| Crystal | Symmetry | System | Method | Remark | Result | experiment |
|---|---|---|---|---|---|---|
| VCs3Se4 | I-43m | - | r²SCAN | - | volume 40 Å³/atom | - |
| Mg2SiO4 | P-3m1 | +1.5% biaxial strain in the (10-10) plane | rigid-ion Morse (force field) | - | volume 11 Å³/atom | unstrained Mg2SiO4 (Pnma): volume = 10.37 Å³/atom (295 K, diffraction) |
| SnHfS4 | I-4 | - | AM05 | - | electron band mass 0.61 mₑ | - |
| LiRuGe | Pnma | - | r²SCAN | - | enthalpy of formation -0.3 eV/atom | - |
| HfSrO3 | Im-3 | - | r²SCAN | - | density 7.58 g/cc; energy relative to the most stable decomposition products 14 meV per atom; E_coh 6.97 eV/atom | HfSrO3 (orthorhombic perovskite, Pnma): density = 7.6 g/cm³ |
| ZrB6 | Pm-3m | no spin | r²SCAN | - | enthalpy of formation -0.1 eV/atom | - |
| Cd2SnSSe2 | I4mm | - | LAK | doubtful | N(E) within ~0.2 eV of EF 0.107 states/eV per atom | - |
| Si, doped with 10^20.37 cm⁻³ Ga, grown at 900 °C | - | - | VASP (PBEsol with hybrid band edges) | - | log10 of the free hole concentration p in cm⁻³ 20.35; log10 of the solid solubility limit in atoms/cm³ 19.47; supersaturation in energy terms 0.437 eV | - |
| AgCuSn2 | P-3m1 | - | GGA-PBEsol | - | intrinsic resistivity at 300 K 8 μΩ·cm | - |
| HfGeS | P4/nmm | - | GGA-PBEsol | - | compression modulus 140 GPa | - |
| scheelite-type GdLiF4 | - | - | GGA-PBE | - | maximum atomic magnetic moment μ_max 6.83 μB; saturation magnetization 0.00 T; E(lowest non-FM order) − E(FM) -1 meV per magnetic atom | - |
| tetragonal spinel NbZnLiO4 | - | neutral Li antisite on the Nb site, 28-atom host supercell | GGA-PBE | - | net spin magnetisation per cell 4 μB; largest on-site spin moment 1.014 μB | - |